Formula, Symmetry, System, Theory, Remark, Result, observed
Cu2CrGaO4, #12, "Cd incorporated on the Cu sublattice, 1 in 8", HSEsol, -, computed largest energy gap near the Fermi level 1.547 eV; computed energy separation between the highest filled and lowest empty states 0.519 eV; M_tot per cell 1 Bohr magnetons; maximum local spin moment 2.586 Bohr magnetons, "CuGa0.5Cr0.5O2 (alloy, rhombohedral delafossite, R-3m): optical gap = 3.13 eV (film, 300 K, UV-Vis transmittance)"
Ca2Ge7O16, #117, "Ge-on-Ca antisite, in the growth that favours it most", r2SCAN with HSE06 band edges, further charges may be stable, defect formation energy with E_F halfway between the VBM and CBM 1.57 eV, -